[DFT (r2SCAN)] Ga₉YZr₂ (P4/mmm, No. 123) (remark: metallic, and in good metals electrons carry most of the heat): ratio of bulk modulus to shear modulus = 2.36, longitudinal elastic wave velocity (vl) = 4.55 km/s, vt = 2.37 km/s, Debye sound velocity vD = 2.65 km/s, Debye temperature TD = 303 K, minimum lattice thermal conductivity κ_min = 0.76 W m-1 K-1
[DFT (r2SCAN)] Pd₅Zr (C2/m, No. 12) (remark: metallic, and in good metals electrons carry most of the heat): ratio of bulk modulus to shear modulus = 2.73, longitudinal elastic wave velocity (vl) = 4.96 km/s, vt = 2.46 km/s, Debye sound velocity vD = 2.76 km/s, Debye temperature TD = 328 K, minimum lattice thermal conductivity κ_min = 0.88 W m-1 K-1
[DFT (r2SCAN)] Ge₄In₂Ir₄La (I-42m, No. 121) (remark: metallic, and in good metals electrons carry most of the heat): ratio of bulk modulus to shear modulus = 2.48, longitudinal elastic wave velocity (vl) = 4.59 km/s, vt = 2.35 km/s, Debye sound velocity vD = 2.63 km/s, Debye temperature TD = 293 K, minimum lattice thermal conductivity κ_min = 0.72 W m-1 K-1
[DFT (r2SCAN)] CuAl2-type BCr₂ (remark: metallic, and in good metals electrons carry most of the heat): ratio of bulk modulus to shear modulus = 1.53, longitudinal elastic wave velocity (vl) = 9.23 km/s, vt = 5.45 km/s, Debye sound velocity vD = 6.04 km/s, Debye temperature TD = 857 K, minimum lattice thermal conductivity κ_min = 2.5 W m-1 K-1 [experiment: BCr2 (BCr2 intermetallic, Fddd): Debye temperature 804 K (calorimetric, heat capacity)]
[r2SCAN+U] CoGaO₄Rh (P4₁22, No. 91): ratio of bulk modulus to shear modulus = 2.75, longitudinal elastic wave velocity (vl) = 6.71 km/s, vt = 3.32 km/s, Debye sound velocity vD = 3.73 km/s, Debye temperature TD = 503 K, minimum lattice thermal conductivity κ_min = 1.5 W m-1 K-1
[DFT (r2SCAN)] TiMn12 (P-4m2) (remark: metallic, and in good metals electrons carry most of the heat): ratio of bulk modulus to shear modulus = 1.11, longitudinal elastic wave velocity (vl) = 4.96 km/s, vt = 3.17 km/s, Debye sound velocity vD = 3.49 km/s, Debye temperature TD = 422 K, minimum lattice thermal conductivity κ_min = 1.0 W m-1 K-1
[r2SCAN+rVV10] C₁₄H₂₆N₄ (P-1, No. 2): ratio of bulk modulus to shear modulus = 2.20, longitudinal elastic wave velocity (vl) = 3.87 km/s, vt = 2.06 km/s, Debye sound velocity vD = 2.30 km/s, Debye temperature TD = 347 K, minimum lattice thermal conductivity κ_min = 1.1 W m-1 K-1
[DFT (r2SCAN)] AlLaMgNi (Cmc2₁, No. 36) (remark: metallic, and in good metals electrons carry most of the heat): ratio of bulk modulus to shear modulus = 1.70, longitudinal elastic wave velocity (vl) = 4.88 km/s, vt = 2.80 km/s, Debye sound velocity vD = 3.11 km/s, Debye temperature TD = 339 K, minimum lattice thermal conductivity κ_min = 0.78 W m-1 K-1
[DFT (r2SCAN)] Al₃Co₄Ta (I4/mmm, No. 139) (remark: metallic, and in good metals electrons carry most of the heat): ratio of bulk modulus to shear modulus = 1.66, longitudinal elastic wave velocity (vl) = 6.48 km/s, vt = 3.75 km/s, Debye sound velocity vD = 4.16 km/s, Debye temperature TD = 538 K, minimum lattice thermal conductivity κ_min = 1.5 W m-1 K-1
[DFT (r2SCAN)] Ga₂LaPd₃ (P6/mmm, No. 191) (remark: metallic, and in good metals electrons carry most of the heat): ratio of bulk modulus to shear modulus = 2.43, longitudinal elastic wave velocity (vl) = 4.64 km/s, vt = 2.39 km/s, Debye sound velocity vD = 2.68 km/s, Debye temperature TD = 303 K, minimum lattice thermal conductivity κ_min = 0.76 W m-1 K-1
[DFT (r2SCAN)] ClGdO₃Ti (C2/m, No. 12): ratio of bulk modulus to shear modulus = 2.31, longitudinal elastic wave velocity (vl) = 5.45 km/s, vt = 2.85 km/s, Debye sound velocity vD = 3.19 km/s, Debye temperature TD = 383 K, minimum lattice thermal conductivity κ_min = 1.0 W m-1 K-1
[r2SCAN+rVV10] S₄SnSr₃ (Pmm2, No. 25): ratio of bulk modulus to shear modulus = 1.73, longitudinal elastic wave velocity (vl) = 4.81 km/s, vt = 2.75 km/s, Debye sound velocity vD = 3.05 km/s, Debye temperature TD = 304 K, minimum lattice thermal conductivity κ_min = 0.64 W m-1 K-1